CuPuGeTe3 (P21/m, #11) was studied in r2SCAN+rVV10, where its calculated minimum direct band gap equals 0.39 eV and its calculated energy gap including spin-orbit interaction equals 0.28 eV.

BaBe2N2 (I4/mcm, #140) was studied in DFT-HSE06, where its calculated minimum direct band gap equals 2.37 eV and its calculated energy gap including spin-orbit interaction equals 2.32 eV.

Within G₀W₀@r2SCAN, plus r2SCAN's shift by spin-orbit coupling, scheelite CaWO4 (at the r²SCAN equilibrium geometry) is found to have a calculated minimum direct band gap of 6.52 eV.

CsTiVBr6 (C2, #5) was studied in DFT-HSE06, where its calculated minimum direct band gap equals 2.30 eV.

Within r2SCAN+U, Mg5VO6 (C2/m, #12) is found to have a calculated minimum direct band gap of 2.65 eV.

Within DFT-HSE06, SrCoTeO6 (C2, #5) is found to have a calculated minimum direct band gap of 3.09 eV and a calculated energy gap including spin-orbit interaction of 3.08 eV.

C12H24Cl2N4NiO18Sr2 (P-1, #2) was studied in r2SCAN+U+rVV10, where its calculated minimum direct band gap equals 2.64 eV.

Rb2LaNpO6 (Fm-3m) was studied in DFT-HSE06, where its calculated minimum direct band gap equals 3.10 eV, its calculated energy gap including spin-orbit interaction equals 2.61 eV and its calculated E_g^dir (with SOC) equals 2.65 eV.

BeSiAs2 (Pmc21, #26) was studied in DFT-HSE06, where its calculated minimum direct band gap equals 1.54 eV and its calculated energy gap including spin-orbit interaction equals 1.12 eV.

Within r2SCAN+rVV10, corrected for spin-orbit coupling, Bi2Mo3O12 (P21/c, #14) is found to have a calculated minimum direct band gap of 2.61 eV. In the lab, it shows a band gap of 2.88 eV.

Within DFT-HSE06, PbSnS2 (Pmc21) is found to have a calculated minimum direct band gap of 1.58 eV and a calculated energy gap including spin-orbit interaction of 0.81 eV. Experimentally, PbSnS2 (Pnma) has an optical gap of 1.05 eV.

Within DFT-HSE06, NbS3-I (P-1, #2) is found to have a calculated minimum direct band gap of 1.40 eV. As measured, NbS3 (type II, P21/m) has a band gap of 0.38 eV (Peierls (CDW) gap 2Δ, below the Peierls transition, resistivity).

Within DFT-HSE06, Mn5O8 (C2/m, #12) is found to have a calculated minimum direct band gap of 2.45 eV.

Within DFT-HSE06, beta-Ga2Se3 is found to have a calculated minimum direct band gap of 2.14 eV and a calculated energy gap including spin-orbit interaction of 2.08 eV. Experiment gives it a band gap of 2.28 eV (optical absorption edge) and a band gap of 1.96 eV (β, 300 K, indirect, electroabsorption).

Within DFT-HSE06, Cd4SnAs2Se3 (I-4m2, #119) is found to have a calculated minimum direct band gap of 0.57 eV.

Cs2Ba3(P2O7)2 (P212121, #19) was studied in rev-vdW-DF2, where its calculated minimum direct band gap equals 4.81 eV.

HgBeS2 (I-42d, #122) was studied in GW (G₀W₀@r2SCAN), where its calculated minimum direct band gap equals 2.79 eV, its quasiparticle residue at the top of the valence band equals 0.77, its quasiparticle weight at the conduction band minimum equals 0.79, its calculated energy gap including spin-orbit interaction equals 2.78 eV and its calculated E_g^dir (with SOC) equals 2.78 eV.

Within DFT-HSE06, Ba2AlTaO6 (R-3m) is found to have a calculated minimum direct band gap of 4.88 eV, a calculated energy gap including spin-orbit interaction of 4.85 eV and a calculated E_g^dir (with SOC) of 4.85 eV.

Mg3MnTe4 (P-4m2, #115) was studied in DFT-HSE06, where its calculated minimum direct band gap equals 3.28 eV and its calculated energy gap including spin-orbit interaction equals 3.08 eV.

Within DFT-r2SCAN, KNbB2O6 (Pmn21, #31) is found to have a calculated minimum direct band gap of 4.06 eV.

NaPu(HF2)2F2 (P21/c, #14) was studied in DFT-HSE06, where its calculated minimum direct band gap equals 3.83 eV.

Ca3PI3 (I4132, #214) was studied in DFT-HSE06, where its calculated minimum direct band gap equals 2.90 eV, its calculated energy gap including spin-orbit interaction equals 2.82 eV and its calculated E_g^dir (with SOC) equals 2.82 eV.

Tl2Hg3Te4 (C2/c, #15) (after r2SCAN+rVV10 structural relaxation) was studied in LC-ωPBE, where its calculated minimum direct band gap equals 5.46 eV. As measured, it has an optical gap of 0.9 eV (at an unstated temperature).

Within DFT-HSE06, C12H11N3O7 (P-1, #2) is found to have a calculated minimum direct band gap of 3.11 eV and a calculated energy gap including spin-orbit interaction of 3.08 eV.

Within BEEF-vdW, Na2MoO4 (Fd-3m) is found to have a calculated minimum direct band gap of 4.34 eV. Measurements on it find an optical gap of 4.57 eV (absorption edge from [F(R)hv]^2 plot, UV-Vis diffuse reflectance).

Tl2NpF6 (Cmcm, #63) was studied in DFT-HSE06, where its calculated minimum direct band gap equals 3.80 eV.

Within DFT-HSE06, Na2BaMgI6 (P21, #4) is found to have a calculated minimum direct band gap of 4.37 eV and a calculated energy gap including spin-orbit interaction of 4.04 eV.

Within DFT-HSE06, C18H24I2 (P-1, #2) is found to have a calculated minimum direct band gap of 4.46 eV, a calculated energy gap including spin-orbit interaction of 4.17 eV and a calculated E_g^dir (with SOC) of 4.32 eV.

FrFeF3 (C2/m, #12) was studied in DFT-HSE06, where its calculated minimum direct band gap equals 3.57 eV and its calculated energy gap including spin-orbit interaction equals 3.55 eV.

Within DFT-HSE06, TlUOBr4 (C2/m, #12) is found to have a calculated minimum direct band gap of 2.78 eV.

Within DFT-HSE06, CsAgF3 (I4/mcm, #140) is found to have a calculated minimum direct band gap of 1.99 eV.

CsSi2BO6 (I41/acd) was studied in DFT-HSE06, where its calculated minimum direct band gap equals 7.17 eV and its calculated energy gap including spin-orbit interaction equals 7.17 eV.